First-principles data

When LiInNb3Cl9 in P-1 is calculated with DFT-HSE06, the computed E_gap is 1.39 eV.
We ran DFT-HSE06 on hexagonal CdSe (cadmium(II) selenide) in P63/mmc, #194 (remark: doubtful) and found that its computed E_gap is 0.82 eV. Experimentally, CdSe (wurtzite, P63mc) has a band gap of 1.75 eV (298 K).
We ran DFT-HSE06 on rhombohedral ordered In0.4Al0.6N in R3m, #160 (5 GPa) and found that its computed E_gap is 2.18 eV.
When HfO2 in C2/m (on the lattice of TiO2) is calculated with DFT-HSE06, the computed E_gap is 6.36 eV. As measured, unstrained HfO2 (phase not stated) has a band gap of 5.8 eV (approximate).
When zircon (ZrSiO4) (+2% (110) biaxial strain, out-of-plane dimension fixed) is calculated with DFT (LDA), the computed E_gap is 4.39 eV. Experiment gives unstrained ZrSiO4 (body-centred tetragonal, I41/amd) a band gap of 6.5 eV (approximate).
We ran DFT-HSE06 on monoclinic Mo4Bi3LuN12 in C2, #5 and found that its computed E_gap is 1.75 eV.
When RbThF5 in C2/c is calculated with DFT-HSE06, the computed E_gap is 9.22 eV.
We ran DFT-HSE06 on orthorhombic Rb5SbS4Br2 in Amm2, #38 and found that its computed E_gap is 3.49 eV.
We ran DFT-HSE06 on rhombohedral V2Sr3S8 in R-3m, #166 and found that its computed E_gap is 1.84 eV.
When Sc3Zr2Bi3 in P63/mcm is calculated with DFT-HSE06, the computed E_gap is 0.00 eV.
We ran DFT-HSE06 on monoclinic C14H16B2F4N4 in P21/c, #14 and found that its computed E_gap is 2.46 eV.
We ran r²SCAN+rVV10 on Ca2N in Pa-3 and found that its computed E_gap is 0.64 eV.
We ran r²SCAN+rVV10 on monoclinic Sn2Rb2SeS2 in C2/m, #12 and found that its computed E_gap is 0.64 eV.
We ran DFT-HSE06 on monoclinic Re2CuBa4O12 in C2/m, #12 and found that its computed E_gap is 3.20 eV.
We ran BEEF-vdW on orthorhombic AlNi2Mg2 in Immm, #71 (shear strain of +2.25% between the [001] and [100] directions) and found that its computed E_gap is 0.00 eV.
When a random alloy of CuIn0.5B0.5Se2 in I-42d is calculated with DFT-HSE06, the computed E_gap is 1.47 eV.
We ran DFT-HSE06 on monoclinic CaAg2Rb2Br6 in C2/m, #12 and found that its computed E_gap is 3.75 eV.
When tetragonal In4PAsSb2 in I-4, #82 is calculated with M06-SX, the computed E_gap is 0.56 eV.
We ran BLYP on rhombohedral AgAlO2 (silver aluminum oxide) in R-3m, #166 (using the AgGaO2 cell parameters) and found that its computed E_gap is 1.16 eV. When unstrained AgAlO2 (3-layer polytype, R-3m) is measured, the band gap is 3.2 eV (powder, diffuse reflectance).
We ran DFT-HSE06 on triclinic Hf2ON2 in P1, #1 and found that its computed E_gap is 3.15 eV.
When K3YF7 in Cm is calculated with DFT-HSE06, the computed E_gap is 0.00 eV.
When rhombohedral Ca4GeTe5 in R-3m, #166 is calculated with r²SCANh, the computed E_gap is 2.30 eV.
When NpO(PO4) in Pnma is calculated with DFT-HSE06, the computed E_gap is 3.28 eV.
We ran GW (G₀W₀@r²SCAN) on trigonal ordered ZnTe0.5Se0.5 in P3m1, #156 and found that its computed E_gap is 1.85 eV. As measured, ZnTe0.5Se0.5 (alloy, F-43m) has a band gap of 2.12 eV.